DFT results

We ran r2SCAN meta-GGA on neodymium orthoborate(100) surface (Pnma) (terminated by BO3 over Nd, from the bulk band edges) (remark: 4f levels left out) and found that its surface electron affinity is 1.12 eV. We ran DFT (PBEsol) on tetragonal WO3 (P4/ncc) (+0.75% uniaxial strain along [001]) and found that its volume is 13.7 Å³ per atom. As measured, unstrained WO3 (P4/ncc) has a volume of 13.74 Å³/atom (diffraction). We ran r2SCAN with spin–orbit coupling on IrSbS (Pca21) (remark: The undoped crystal's own electrons and holes change the coefficient by 10 μV/K or more up to 10¹⁸ per cm³ at 900 K, and the second set's often at heavier doping and lower temperature too. Those values hang on the gap, and on giving electrons and holes the same relaxation time. r2SCAN usually makes a gap too narrow. HSE06 gives these bands a gap of 1.79 eV) and found that its undoped Seebeck coefficient with scattering by density of states (900 K) is -682 μV/K. We ran r2SCAN meta-GGA on Sc2InSb (I-4m2) and found that its plasma frequency is 3.26 eV, its rms Fermi velocity is 4.53 ×10⁵ m/s, its resistivity times mean free path is 22.1 ×10⁻¹⁶ Ω m², its lowest plasma frequency is 2.66 eV, its highest plasma frequency is 3.52 eV and its resistivity times mean free path along best axis is 19.0 ×10⁻¹⁶ Ω m².